Calculated properties

Formula & Space group & System & Method & Remark & Result & observed \\
\hline
K2NiF4-type Ba2ZrS4 & - & migration of the S interstitial, path: the easiest & HSE06 on a learned potential's paths & - & E_m 0.56 eV & - \\
HfCoNiAl & F-43m & - & r²SCAN + spin-orbit coupling & - & orbital moment of Co for a-axis magnetisation 0.053 Bohr magnetons; orbital moment of Ni for a-axis magnetisation 0.043 Bohr magnetons & - \\
alumotantite (aluminium tantalate) & - & Al antisite on the Ta site (Al_Ta), defect formation energy minimized over growth conditions & r²SCAN with HSE06 band edges & further charges may be stable & defect formation energy ΔH_D,q (q = 0, E_F = E_V) 3.64 eV; defect formation energy ΔH_D,q (q = -1, E_F = E_V) 4.39 eV; defect formation energy ΔH_D,q (q = -2, E_F = E_V) 6.16 eV & - \\
Co1 Fe1 & P4mm, No. 99 & - & DFT (r2SCAN) & - & unscreened Drude plasma energy 6.71 eV; minimum Drude plasma frequency over polarization directions 6.56 eV; lowest plasmon energy ħω_pl 6.85 eV; plasmonic quality factor −ε_1/ε_2 at 633 nm 0.15; opaque-surface solar absorptance α_sol 37 %; daylight transmittance of a 10 nm film 27 % & - \\
Mn1 O5 Sc1 Ti1 & P21, No. 4 & - & r²SCAN+U & - & crystallographic density D_x 4.32 g/cm³; formation energy ΔE_cp relative to the most competing phases 10 meV/atom & - \\
Ag2 F3 K1 & Cmc21, No. 36 & - & DFT (r2SCAN) & - & energy above the convex hull 42 meV/atom; atomisation energy per atom 3.26 eV atom⁻¹; crystallographic density D_x 5.47 g/cm³ & - \\
Ba2Ag2SeSF2 & P4mm & - & DFT (r2SCAN) & - & formation energy per atom -2.27 eV atom⁻¹ & - \\
Au (gold) & Cmcm, No. 63 & - & BEEF-vdW & - & N(E) within ~0.2 eV of E_F 0.298 states/eV per atom; mean Fermi velocity ⟨v_F⟩ 13.00 10⁵ m/s; G_H 20.93 GPa; polycrystalline Young's modulus (Hill) 59.17 GPa; Poisson's ratio (Voigt–Reuss–Hill average) 0.413; isotropic aggregate V_P 2.848 km/s & Au (Fm-3m): shear modulus = 28.2 GPa (polycrystal), Young's modulus = 78 GPa (isotropic), Poisson's ratio = 0.41 (polycrystalline average), longitudinal speed of sound = 3240 m/s, or 3.24 km/s (293 K, hard-drawn) \\
As1 Ga1 Se5 Sr2 & Cmc21, No. 36 & - & r²SCAN+rVV10 shifted to the HSE06 gap & - & computed absorption onset relative to the band gap 0.58 eV; photon energy hν at the 10 per micron onset of direct absorption 2.62 eV; direct absorption coefficient at 589 nm 0.00 per μm; ideal solar cell efficiency η (thickness L = 0.5 μm, direct absorption) 12.3 % & - \\
Te7 Y4 & P-42m, No. 111 & - & r²SCAN+rVV10 & - & shear modulus μ 32.2 GPa; Young's modulus 82.2 GPa; Poisson's ratio σ 0.27; crystallographic density D_x 6.29 g/cm³; modulus of hydrostatic compression 60.7 GPa; universal anisotropy index (5G_V/G_R + K_V/K_R − 6) 0.12 & - \\
F1 Na3 O4 Se1 & P-43m, No. 215 & - & hybrid DFT (HSE06) & - & computed band gap 6.18 eV & - \\
HfSiSe (hafnium silicon selenide) & P4/nmm, No. 129 & - & r²SCAN+rVV10 & - & V/N 18.0 Å³/atom & volume = 18.27 Å³/atom (diffraction) \\
LaGeS3 & P21/c & holes & HSE06 + spin-orbit coupling & - & absolute Seebeck coefficient S(T = 600 K) at doping level N = 1e+18 cm⁻³ 608 uV/K; absolute Seebeck coefficient S(T = 600 K) at doping level N = 1e+19 cm⁻³ 411 uV/K; absolute Seebeck coefficient S(T = 600 K) at doping level N = 1e+20 cm⁻³ 221 uV/K; absolute Seebeck coefficient S(T = 600 K) at doping level N = 1e+21 cm⁻³ 78 uV/K & - \\
Cr1 Pd3 Te8 & C2/m, No. 12 & - & r²SCAN+rVV10 & - & Pd 4d contribution to N(E_F) in states per eV per Pd atom 0.19; Cr 3d contribution to N(E_F) in states per eV per Cr atom 0.19; Te 5s contribution to N(E_F) in states per eV per Te atom 0.019; Te 5p contribution to N(E_F) in states per eV per Te atom 0.34 & - \\
SrCa3O4 & Pm-3m & Ca vacancy & hybrid DFT (HSE06) & further charges may be stable & transition level (−/2+) above E_v 0.43 eV; transition level (−/2+) below E_c 4.59 eV; double acceptor level (2−/−) above E_v 0.68 eV; double acceptor level (2−/−) below E_c 4.34 eV & - \\
Ba2 F4 O3 W1 & Cc, No. 9 & - & DFT (r2SCAN) & - & elastic tensor component C46 2.3 GPa & - \\
I4 Nb4 O1 Te9 & C2/c, No. 15 & - & hybrid DFT (HSE06) & - & computed band gap 0.94 eV & - \\
CsKMo3O10 & Pnma & - & r²SCAN+U+rVV10 & - & shear modulus μ 23 GPa; Young's modulus 55 GPa & - \\
C2 Ge2 Ti1 W3 & P3m1, No. 156 & fixed Nb3TiC2Ge2 cell & rMS-RPBEl & - & N(E) within ~0.2 eV of E_F 0.405 states/eV per atom & - \\
Ag3 S2 Sb1 Se2 & C2, No. 5 & Sb antisite on the Ag site (Sb_Ag), at (0, 0, 0) on Wyckoff site 2a, growth optimized to form this defect & r²SCAN+rVV10 with HSE06 band edges & further charges may be stable; From another starting structure this defect rearranged the whole cell, so a lower form exists, its energies are upper limits, and its levels may be wrong & defect formation energy at mid-gap 1.43 eV & - \\
La1 Mn1 Si2 & Pnma, No. 62 & - & DFT (r2SCAN) & - & plasma frequency ω_p 1.63 eV; Fermi-surface rms average of v_F 2.15 ×10⁵ m/s; λ × ρ_0 42.6 ×10⁻¹⁶ Ω m²; min. plasma freq. 1.43 eV; maximum plasma frequency 1.94 eV; resistivity scaling figure of merit ρλ for the best axis 32.0 ×10⁻¹⁶ Ω m² & - \\
Ti2WTa2C5 & R3m & neutral C vacancy (next to 3 Ti and 3 W), 40-atom cell, from the pure elements & DFT (r2SCAN) & - & energy of formation 0.32 eV & - \\
Cs2 Na1 O4 V1 & P21/m, No. 11 & conduction electrons & HSE06 + spin-orbit coupling & - & maximum S²σ/τ at room temperature 9.7 ×10¹⁰ W/(m K² s); maximum S²σ/τ at 600 K 13 ×10¹⁰ W/(m K² s); maximum S²σ/τ at 900 K 13 ×10¹⁰ W/(m K² s) & - \\
Al1 Re4 V2 W1 & I4/mmm, No. 139 & - & DFT (r2SCAN) & - & crystallographic density D_x 15.39 g/cm³; formation energy ΔE_cp relative to the most competing phases 3 meV/atom; atomisation energy per atom 6.72 eV atom⁻¹; density of states at the Fermi level 0.38 per eV per atom & - \\